Zr₆AgAs₂ [P-62m]; r2SCAN meta-GGA; volume: 20.5 Å³/atom
SrCuSbOSe₂ [P2₁/m]; r2SCAN meta-GGA; nearest neighbours (Sb–O): 1.95 Å; nearest neighbours (Cu–Se): 2.48 Å; nearest neighbours (Sr–O): 2.49 Å
La₂IrZn₂ [C2/m]; r2SCAN meta-GGA; permittivity at 633 nm (ε1): -6.3; permittivity at 633 nm (ε2): 15
Na₂NpO₂Cl₄ [C2/m]; HSE06 hybrid DFT; sizes of the largest moments within atomic spheres (Np): 0.79 μB
wurtzite zinc(II) selenide [P6₃mc]; r2SCAN+rVV10; flatness of the equilibrium shape: 1; mean surface energy of the equilibrium shape: 0.60 J/m² [experimental value: ZnSe (F-43m): surface energy 0.6 J/m² ((110) face, fracture energy, fracture experiments)]
RbCuPuS₃ [Cmcm]; r2SCAN+rVV10; electron mass (along a): 4.0 m_e; electron mass (along c): 6.5 m_e
AgAsO₂ [C2]; r2SCAN meta-GGA; elastic constant (C44): 19.9 GPa; elastic constant (C55): 14.9 GPa; elastic constant (C66): 19.1 GPa; elastic constant (C15): 13.8 GPa; elastic constant (C25): 2.6 GPa; elastic constant (C35): 0.1 GPa
CsTa₃O₆(SeO₃)₂ [P-3m1], carbon at the oxygen position, Wyckoff position 6i (0.49, 0.51, 0.82); HSE06 hybrid DFT (remark: further charges may be stable); transition level above valence band (+4/+2): 2.58 eV; transition level below conduction band (+4/+2): 1.56 eV; transition level above valence band (+2/-2): 3.38 eV; transition level below conduction band (+2/-2): 0.77 eV
PbCdSe2 [P63mc]; r2SCAN meta-GGA; electron effective mass: 0.29 m_e
Ru₃Si [P4/mmm], (100) surface plane, terminated by Si (out of RuSi), with 2 Ru beneath and, on the other side, terminated by Ru (out of RuSi), with 2 Ru beneath; r2SCAN meta-GGA; mean surface energy: 2.89 J/m²; mean tensile surface stress averaged over directions: 3.5 N/m
CaNi3Ga2 [P6/mmm]; r2SCAN meta-GGA; states at the Fermi level: 0.28 per eV per atom
Mo₂RhCo [I4/mmm]; DFT (PBEsol); density of states within about 0.4 eV of the Fermi level: 0.710 states/eV per atom; shear modulus (Hill average): 138.9 GPa; Young's modulus (Hill average): 359.1 GPa; elastic constant C11: 387.4 GPa; elastic constant C12: 271.5 GPa; elastic constant C13: 202.7 GPa
Ba2YInTe5 [Cmc21]; rev-vdW-DF2; calculated least direct gap: 0.60 eV [experimental value: band gap 1.36 eV (powder, diffuse reflectance)]
Sc₆Ni₅Ir [Cmmm]; r2SCAN meta-GGA; plasma frequency: 5.36 eV; rms Fermi velocity: 5.26 ×10⁵ m/s; resistivity times mean free path: 9.22 ×10⁻¹⁶ Ω m²; lowest plasma frequency: 5.24 eV; highest plasma frequency: 5.43 eV; resistivity times mean free path along best axis: 8.84 ×10⁻¹⁶ Ω m²
Li₂HfI₆ [R-3]; r2SCAN+D3(BJ); lowest optical phonon at the zone centre (negative if imaginary): 51.68 cm⁻¹
BaCaCuSb₂ [Cmc2₁]; r2SCAN+rVV10; nearest neighbours (Cu–Sb): 2.67 Å; nearest neighbours (Ca–Cu): 3.08 Å; nearest neighbours (Ba–Sb): 3.46 Å